Formation energy: theory against experiment

### PbFCl-type EuOCl (P4/nmm)
| source | value | notes |
|---|---|---|
| DFT (PBE) | -2.601 eV/atom | calculated |
| r2SCAN meta-GGA | -2.894 eV/atom | calculated |
| r²SCAN+rVV10 | -2.997 eV/atom | calculated |
| lab | -903.4 kJ/mol, or -3.121 eV/atom | formation enthalpy, solution calorimetry in 1.000 N HCl |

### AgCO2 (P21/c)
| source | value | notes |
|---|---|---|
| r²SCAN+D4 | -0.855 eV/atom | calculated |
| r2SCAN meta-GGA | -0.836 eV/atom | calculated |
| r²SCAN+rVV10 | -0.861 eV/atom | calculated |
| lab | -669 kJ/mol for Ag2C2O4, or -0.867 eV/atom | formation enthalpy |

### CrB-type SrSi (Cmcm)
| source | value | notes |
|---|---|---|
| DFT (PBE) | -0.469 eV/atom | calculated |
| DFT (PBEsol) | -0.518 eV/atom | calculated |
| r2SCAN meta-GGA | -0.547 eV/atom | calculated |
| lab | -103.4 kJ/mol, or -0.5358 eV/atom | formation enthalpy, powder, 298 K, Knudsen effusion mass spectrometry and weight loss |

### CrB-type YbSi
| source | value | notes |
|---|---|---|
| DFT (PBEsol) | -0.707 eV/atom | calculated |
| r2SCAN meta-GGA | -0.732 eV/atom | calculated |
| PET-OMat-S (machine-learned potential) | -0.817 eV/atom | calculated |
| lab | -102.2 kJ/mol, or -0.5296 eV/atom | formation enthalpy, 298 K, Knudsen effusion mass spectrometry and weight loss |

### PbSO4 (Pnma)
| source | value | notes |
|---|---|---|
| r²SCAN+rVV10 | -1.597 eV/atom | calculated |
| r2SCAN meta-GGA | -1.554 eV/atom | calculated |
| lab | -219.9 kcal/mol, or -1.589 eV/atom | formation enthalpy, BaSO4 type, 298 K |
| lab | -918.4 kJ/mol, or -1.586 eV/atom | formation enthalpy, BaSO4 type, 298 K |
| lab | -218.5 kcal/mol, or -1.579 eV/atom | formation enthalpy, 291 K |

### C5H4O3 (P21/c)
| source | value | notes |
|---|---|---|
| r²SCAN+rVV10 | -0.457 eV/atom | calculated |
| lab | -502.4 kJ/mol, or -0.4339 eV/atom | formation enthalpy, 298.15 K, static-bomb combustion calorimetry |

### Ca(IO3)2·H2O (P21/c)
| source | value | notes |
|---|---|---|
| r2SCAN meta-GGA | -1.099 eV/atom | calculated |
| r²SCAN0 | -1.045 eV/atom | calculated |
| lab | -309.1 kcal/mol for Ca(IO3)2(H2O)1, or -1.117 eV/atom | formation enthalpy, 298 K |

### Pu2C3 (I-43d)
| source | value | notes |
|---|---|---|
| r2SCAN meta-GGA | -0.281 eV/atom | calculated |
| lab | -149.4 kJ/mol, or -0.30968 eV/atom | formation enthalpy, 298 K |

### panichiite ((NH4)2SnCl6)
| source | value | notes |
|---|---|---|
| r²SCAN+rVV10 | -0.899 eV/atom | calculated |
| lab | -295.6 kcal/mol, or -0.754 eV/atom | formation enthalpy, 298 K |
| lab | -1237 kJ/mol, or -0.7542 eV/atom | formation enthalpy, single crystal, 298 K |
| lab | -1234 kJ/mol, or -0.7523 eV/atom | formation enthalpy, cubic |

### Na2SiO2(OH)2·4H2O (P-1)
| source | value | notes |
|---|---|---|
| r²SCAN+rVV10 | -1.513 eV/atom | calculated |
| lab | -728.6 kcal/mol for Na2SiO3(H2O)5, or -1.505 eV/atom | formation enthalpy, 298 K |
| lab | -720 kcal/mol for Na2SiO3(H2O)5, or -1.487 eV/atom | formation enthalpy, 298 K |
| lab | -732.35 kcal/mol for Na2SiO3(H2O)5, or -1.5123 eV/atom | formation enthalpy, 298 K |
| lab | -3021 kJ/mol for Na2SiO3(H2O)5, or -1.4911 eV/atom | formation enthalpy, 298 K |

### VO2(M1) (P21/c)
| source | value | notes |
|---|---|---|
| HSE06 hybrid DFT | -2.576 eV/atom | calculated |
| DFT (PBE) | -2.342 eV/atom | calculated |
| r2SCAN meta-GGA | -2.623 eV/atom | calculated |
| lab | -172 kcal/mol, or -2.486 eV/atom | formation enthalpy, 298 K |
| lab | -342 kcal/mol for V2O4, or -2.47 eV/atom | formation enthalpy, 298 K |

### TlTe (I4/mcm)
| source | value | notes |
|---|---|---|
| r2SCAN meta-GGA | -0.293 eV/atom | calculated |
| DFT (PBE) | -0.244 eV/atom | calculated |
| r²SCAN+rVV10 | -0.276 eV/atom | calculated |
| lab | -45 kJ/mol, or -0.233 eV per atom | formation enthalpy, at 298 K, by electromotive force measurements |

### AuCu3-type UGe3 (Pm-3m)
| source | value | notes |
|---|---|---|
| r2SCAN meta-GGA | -0.318 eV/atom | calculated |
| DFT (PBE) | -0.327 eV/atom | calculated |
| r²SCAN+rVV10 | -0.334 eV/atom | calculated |
| lab | -25.5 kcal/mol, or -0.276 eV/atom | formation enthalpy, 298 K |

### AlH3 (Pnnm)
| source | value | notes |
|---|---|---|
| HSE06 hybrid DFT | -0.033 eV/atom | calculated |
| PBEsol+D3(BJ) | -0.049 eV/atom | calculated |
| r2SCAN meta-GGA | -0.054 eV/atom | calculated |
| lab | -7.1 kJ/mol, or -0.0184 eV/atom | formation enthalpy, powder, DSC |

### MnB2 (P6/mmm)
| source | value | notes |
|---|---|---|
| DFT (PBEsol) | -0.318 eV/atom | calculated |
| PET-OMat-S (machine-learned potential) | -0.284 eV/atom | calculated |
| optB88-vdW | -0.281 eV/atom | calculated |
| lab | -63.4 kJ/mol, or -0.219 eV per atom | formation enthalpy, at 298 K, by high-temperature solution calorimetry |

### Cu2S (P21/c)
| source | value | notes |
|---|---|---|
| r²SCAN+rVV10 | -0.159 eV/atom | calculated |
| lab | -19 kcal/mol, or -0.275 eV/atom | formation enthalpy, crystalline, from alpha sulfur |
| lab | -80.115 kJ/mol, or -0.27678 eV/atom | formation enthalpy, chalcocite, 298.15 K |
| lab | -80 kJ/mol, or -0.276 eV/atom | formation enthalpy, chalcocite, 298 K |
| lab | -81.2 kJ/mol, or -0.281 eV/atom | formation enthalpy, chalcocite, 298.15 K |